{"compound": "C₁₈H₄₈GeSi₃Sn", "space_group": "No. 146", "method": "HSE06 hybrid DFT", "calculated band gap [eV]": 5.5}
{"compound": "Y4Ag2InAl", "space_group": "R-3m", "method": "r2SCAN meta-GGA", "calculated band gap [eV]": 0.0}
{"compound": "ytterbium(II) bromide (YbBr₂)", "space_group": "No. 58", "method": "SOGGA11-X", "remark": "4f levels left out", "calculated band gap [eV]": 7.4}
{"compound": "C₂H₆Se₂", "space_group": "No. 43", "method": "evGW0", "calculated band gap [eV]": 4.7}
{"compound": "L11 PtCu", "space_group": "R-3m", "system": "-1.6% biaxial strain in the (10-10) plane", "method": "DFT-LDA", "calculated band gap [eV]": 0.0}
{"compound": "Cs1 Gd1 Mg1 S3", "space_group": "No. 63", "method": "HSE06 hybrid DFT", "calculated band gap [eV]": 3.8}
{"compound": "anti-CdI2-type dititanium oxide", "system": "under +4.5% shear between [11-20] and [1-100]", "method": "DFT (PBEsol)", "calculated band gap [eV]": 0.0}
{"compound": "La3PuO7", "space_group": "Cmcm", "method": "HSE06 hybrid DFT", "calculated band gap [eV]": 3.0}
{"compound": "ordered Sn₀.₂₅Ge₀.₁₂₅Si₀.₆₂₅", "space_group": "No. 111", "method": "TPSS", "calculated band gap [eV]": 0.2}
{"compound": "Ni5 Si1 Y3", "space_group": "No. 74", "method": "r2SCAN meta-GGA", "calculated band gap [eV]": 0.0}
{"compound": "Np1 Sb1 Se1", "space_group": "No. 129", "method": "HSE06 hybrid DFT", "calculated band gap [eV]": 0.0}
{"compound": "Cs2 La2 S3 Te1", "space_group": "No. 156", "method": "HSE06 hybrid DFT", "calculated band gap [eV]": 2.1}
{"compound": "B1 Cd1 Mg2 N3", "space_group": "No. 194", "method": "TPSSh", "calculated band gap [eV]": 0.4}
{"compound": "Au2 In3 Sb1", "space_group": "No. 160", "method": "rev-vdW-DF2", "calculated band gap [eV]": 0.0}
{"compound": "Ag4 In4 O32 Se7 Te1", "space_group": "No. 8", "method": "r2SCANh", "calculated band gap [eV]": 2.3}
{"compound": "r-boron nitride", "system": "uniaxially strained by +1.5% along [11-20]", "experiment": "unstrained BN (3-layer polytype, R3m): optical gap 5.95 eV (8 K, micro-photoluminescence)", "method": "TPSSh", "calculated band gap [eV]": 4.9}